Computed values

Formula	Space group	expt.	Functional	Total spin magnetisation (μ₀M_spin) [T]
monoclinic ordered Mn2Ga0.5Al2.5	C2/m	-	r2SCAN+SOC	0.88
rhombohedral Ni7Pd2Y3	R-3m	-	r2SCAN+SOC	0.10
orthorhombic Co5Ru	Amm2	-	r2SCAN+SOC	1.64
tetragonal Co2PSiY	I4mm	-	r2SCAN+SOC	0.21
ScZrCoCu	F-43m	-	r2SCAN+SOC	0.07
orthorhombic BFeNi2	Pnma	-	r2SCAN+SOC	1.00
orthorhombic Fe5MoTi6	Cmmm	-	r2SCAN+SOC	0.19
triclinic MoO6SiV2	P1	-	r2SCAN+SOC	0.23
tetragonal Co7Hf	P4/mmm	Co7Hf (orthorhombic): saturation magnetisation = 1.08 T	r2SCAN+SOC	1.28
tetragonal AsGaNi14	P4/mmm	-	r2SCAN+SOC	0.53
tetragonal NiPt	I4/mmm	Ni0.5Pt0.5 (alloy, Fm-3m): saturation moment per atom = 0.22 μB (average moment per atom)	r2SCAN+SOC	0.51
FeRh3Pt2	P4/mmm	-	r2SCAN+SOC	0.16
tetragonal CoPd3	I4/mmm	CoPd3 (phase not stated): saturation moment per atom = 0.84 μB	r2SCAN+SOC	0.61
cubic B3Co10V	Fm-3m	-	r2SCAN+SOC	0.91
orthorhombic FePd4V	Pmmm	-	r2SCAN+SOC	0.29
orthorhombic CuNi5Pd6	Immm	-	r2SCAN+SOC	0.47
monoclinic Au2CrPd8	C2/m	-	r2SCAN+SOC	0.18
cubic AlGeV6	Pm-3	-	r2SCAN+SOC	0.26
hexagonal Ni5Th	P6/mmm	-	r2SCAN+SOC	0.19
Mn2Co2NiPtGa2	P-4m2	-	r2SCAN+SOC	1.18
monoclinic Fe2NbSe3	P21/m	-	r2SCAN+SOC	0.47
orthorhombic Fe3NiPt4	Pmma	-	r2SCAN+SOC	1.27
tetragonal Ni5Pt3	P4/mmm	-	r2SCAN+SOC	0.59
tetragonal Ag3Pd12Rh	P4/mmm	-	r2SCAN+SOC	0.22